DFT results

formula  space group  system  method  result  expt.
aluminum niobate (AlNbO4)  F-43m, no. 216  -  WC  computed direct gap E_g,dir 5.266 eV  -
YInSe3  R3m  sheet, 1 layer  HISS  computed direct gap E_g,dir 1.448 eV  -
Cs2Li3I5  C2/m  at 6 GPa  WC  computed direct gap E_g,dir 3.666 eV  -
NiAs-type barium oxide  -  under biaxial strain of -3% in the (11-20) plane  sX-LDA  computed direct gap E_g,dir 3.482 eV; E(ε) − E(0) 17.17 meV atom⁻¹; average in-plane stress (tensile positive) -4.427 GPa  unstrained BaO (NaCl type, Fm-3m): smallest direct gap 3.98 eV (single crystal, 2 K, direct gap at X point)
RbBaCl3  R-3  -  DD-r²SCANH  computed direct gap E_g,dir 8.678 eV  -
Tl2Al3P3S3  Pm, no. 6  -  r²SCAN+SOC  computed direct gap E_g,dir 1.439 eV  -
thallium tungsten oxide (Tl6WO12)  R-3, no. 148  +2.25% shear deformation between [11-20] and [0001]  DFT-HSE06  computed direct gap E_g,dir 1.374 eV; median optical transition energy 5.788 eV  -
Y2Zr2O7  C2/m  -  DFT-HSE06  computed direct gap E_g,dir 6.089 eV  -
scandium indium aluminum nitride (Sc2In2AlN5)  R-3m, no. 166  -  GW (G0W0@r²SCAN)  computed direct gap E_g,dir 2.848 eV  -
Pt2PbSrBa2O6  Cm, no. 8  -  DFT-HSE06  computed direct gap E_g,dir 2.174 eV  -
silver chloride (AgCl)  P42/mnm, no. 136  (100) surface, d_slab = 14.1 Å  DFT-HSE06  computed direct gap E_g,dir 2.458 eV  bulk AgCl (Fm-3m): smallest direct gap 5.1 eV (roughly, at an unstated temperature, from the absorption edge)
wurtzite zinc sulfide  P63mc, no. 186  under biaxial strain of +2% in the (10-10) plane  vdW-DF-cx  computed direct gap E_g,dir 2.056 eV  unstrained ZnS (2H, P63mc): band gap 3.91 eV (2 K, gap at Gamma)